First-principles data

Hf3TiS8 in R-3m, rhombohedral; r2SCAN+rVV10; exfoliation energy: 16.6 meV/Å²; E_exf per atom: 61 meV per atom; exfoliation energy from a more stable stacking: 18.7 meV/Å²; single-layer ionization energy (IE): 6.57 eV
PaH2Te in Pmmn, orthorhombic; r²SCAN; ρ × λ (worst axis): 766 ×10⁻¹⁶ Ω m²; spin polarization P of the electric current: 100 %
V3O2F5 in Immm, orthorhombic; r2SCAN+U; B0: 56 GPa
MgSiAsP in I2_12_12_1, orthorhombic, O(P) center; r2SCAN with HSE06 band edges; zero-phonon transition energy for hole capture by the q = 0 defect: 0.96 eV; structural relaxation energy after a defect of charge 0 captures a hole: 0.49 eV; mean phonon energy Eph for capture of a hole by the 0 charge state: 28 meV; classical barrier ΔEb for non-radiative hole capture in the 0 charge state: 0.11 eV; peak photon energy emitted if hole capture by the 0 charge state is radiative: 0.47 eV; PL FWHM (300 K, hole capture, initial charge 0): 0.39 eV
Na2PbUCl8 in P2/m, monoclinic; r2SCAN+U shifted to the HSE06 gap; threshold energy for direct absorption of 1 per micrometer: 3.95 eV; calculated E_onset − Eg: 1.14 eV; threshold energy for direct absorption of 10 per micrometer: 5.04 eV; direct optical absorption coefficient α at λ = 589 nm: 0.00 per μm
rubidium niobate (RbNbO3) in P4mm, tetragonal, N(O) center, Wyckoff 2c, x = 0.5, y = 0, z = 0.6, in the chemical potential limit that most favors the defect; r2SCAN with HSE06 band edges; defect formation energy ΔHD,q (q = +2, EF = EV): -0.02 eV; defect formation energy ΔHD,q (q = 0, EF = EV): 2.17 eV; defect formation energy ΔHD,q (q = -1, EF = EV): 3.69 eV
MgAg4Zn2Ga in P4/mmm, tetragonal, fixed MgPd4Zn2Ga cell; LDA; density of electronic states g(E) within roughly 0.2 eV on either side of the Fermi level: 0.233 states/eV per atom
Nb7Ru6B8 in P6/m, hexagonal; r²SCAN; density: 9.08 g/cm3; energy relative to the most stable decomposition products: -24 meV per atom; energy of cohesion: 6.97 eV per atom; electronic density of states at the Fermi level N(EF): 0.39 per eV per atom
BaY2S4 in Pnma, orthorhombic, at a temperature of 600 K; r2SCAN+rVV10; ω at 50% κph accumulation (100 nm grains): 56 cm⁻¹; ω at 90% κph accumulation (100 nm grains): 132 cm⁻¹
TiWCu, thin film exposing the (100) face, ca. 8 Å thick, in the ordered crystal's own setting; GGA-PBEsol; density of electronic states g(E) within roughly 0.2 eV on either side of the Fermi level: 0.960 states/eV per atom
GdY3Sc4O12 in Pm; r²SCAN; magnetic moment per atom: 0.35 Bohr magnetons per atom
LaRhSb in Pnma; r²SCAN; V/N: 23.5 Å³ per atom
LaNiIr in Imma, orthorhombic; r²SCAN; V/N: 17.6 Å³ per atom
strontium hexafluoroaurate (SrAu2F12) in P-4m2, tetragonal, CB electrons; HSE06 + SOC; thermoelectric power at 600 K and a carrier density of 1e+18 cm⁻³: -710 μV/K; thermoelectric power at 600 K and a carrier density of 1e+19 cm⁻³: -512 μV/K; thermoelectric power at 600 K and a carrier density of 1e+20 cm⁻³: -318 μV/K; thermoelectric power at 600 K and a carrier density of 1e+21 cm⁻³: -144 μV/K
CoV3O8 in P1, triclinic; r2SCAN+U; electron effective mass mn* (density of states): 7.0 m_0; effective density of states in the conduction band at 300 K: 4.7e+20 cm^-3; gap to the next-higher conduction band in the same spin channel: 0.14 eV; hole mass: 5.5 m_0; mh* (DOS): 6.7 m_0; effective density of states at the valence band edge at 300 K: 4.4e+20 cm^-3
C15H9ClO2 in P-1, triclinic; r2SCAN+rVV10; VB1–VB2 splitting: 0.08 eV
Sr4Mg3Ag2 in C2/m, monoclinic; r²SCAN (remark: metallic, and in good metals electrons carry most of the heat); ratio of bulk modulus to shear modulus: 2.30; longitudinal sound velocity: 3.14 km/s; sound velocity vT (shear mode): 1.65 km/s; Debye-averaged speed of sound: 1.84 km/s; Debye temperature: 170 K; glass limit of κ_lat: 0.34 W/(m·K)
HfHgSe2 in R-3m, rhombohedral; PET-OMAD-S (machine-learned potential); single-crystal elastic constant C11: 62.48 GPa; single-crystal elastic constant C12: 10.55 GPa; single-crystal elastic constant C13: 1.91 GPa; single-crystal elastic constant C33: 29.15 GPa; single-crystal elastic constant C44: -0.14 GPa
P-3m1 La2O2S(0001) on Fd-3m Ge(111); r2SCAN+rVV10; work of interfacial separation: 0.408 J m-2; minimum interfacial distance: 1.88 angstrom; interface dipole Δ: -2.01 eV
a-Zr–Si–O (16.7 at.% Zr, 16.7 at.% Si and 66.7 at.% O), Nb(Zr) center; HSE (remark: this method missed its lab check; a learned potential made the glass); standard deviation over sites of the vertical charge transition level above the VBM, charge +1 to 0: 0.45 eV; standard deviation over sites of the vertical charge transition level above the VBM, charge 0 to +1: 0.45 eV; standard deviation over sites of the vertical charge transition level above the VBM, charge -1 to 0: 0.22 eV
double perovskite Ca2AlNbO6; HSE; calculated energy gap: 5.10 eV
Ti4V2Zn3C3 in C2/c; r²SCAN; plasma energy: 2.71 eV; rms band velocity at the Fermi level: 2.80 ×10⁵ m/s; ρλ: 19.7 ×10⁻¹⁶ Ω m²; minimum plasma frequency: 2.20 eV; max. plasma freq.: 3.00 eV; product of resistivity and electron mean free path along the most favourable axis: 16.4 ×10⁻¹⁶ Ω m²
Fm-3m Ir(100)/P4/nmm CaHCl(001); r2SCAN+rVV10 with HSE06 band edges (remark: this method failed a lab check: a barrier's change between two metals on one substrate); Ec − EF at the interface: 2.24 eV; EF − Ev at the interface: 2.68 eV
tetragonal Ba2YCu3O6; r²SCAN; B0: 105 GPa; vs observed: bulk modulus = 125 GPa (tetragonal, high-pressure X-ray diffraction)
K2Na4Co2O5 in P42/mnm; r2SCAN+U; EFG Vzz (K): -2.18 ×10²¹ V/m²; asymmetry parameter η of the K EFG tensor: 0.90; K quadrupolar coupling constant CQ (absolute value): 3.18 MHz; K NQR frequency ν_NQR (highest line): 1.79 MHz; EFG Vzz (Co): 4.14 ×10²¹ V/m²; asymmetry parameter η of the Co EFG tensor: 0.52
Mg3Pd3Al in R-3m; r²SCAN; density of electronic states at εF: 0.43 per eV per atom
Li2CaGe in Fm-3m, neutral Ge vacancy, 64-atom cell, from the pure elements; vdW-DF-cx (remark: doubtful: it includes the strain energy of another functional's geometry); defect formation enthalpy ΔHf: 4.36 eV
Sr2Pd4Zn3In in P-4m2, tetragonal; r²SCAN; EFG Vzz (Sr): -1.29 ×10²¹ V/m²; asymmetry parameter η of the Sr EFG tensor: 0.93; Sr quadrupolar coupling constant CQ (absolute value): 9.53 MHz; Sr NQR frequency ν_NQR (highest line): 1.47 MHz; EFG Vzz (In): -2.59 ×10²¹ V/m²; asymmetry parameter η of the In EFG tensor: 0.00
Yb4As3 in I-43d; r²SCAN; magnetic moment per atom: 0.14 Bohr magnetons per atom
SrPtCu in Imma, orthorhombic; r²SCAN; EFG Vzz (Sr): -1.30 ×10²¹ V/m²; asymmetry parameter η of the Sr EFG tensor: 0.72; Sr quadrupolar coupling constant CQ (absolute value): 9.57 MHz; Sr NQR frequency ν_NQR (highest line): 1.53 MHz; EFG Vzz (Cu): -5.58 ×10²¹ V/m²; asymmetry parameter η of the Cu EFG tensor: 0.80
Cs2AgAuCl6 in I4/mmm, tetragonal, +1.6% axial strain in the [001] direction; GGA-PBEsol; V/N: 28.8 Å³ per atom; vs observed: unstrained Cs2AgAuCl6 (I4/mmm): volume = 29.98 Å³/atom (diffraction)
InGaP2(110)/ErBi interface; r²SCAN; interface energy: 0.25 J m-2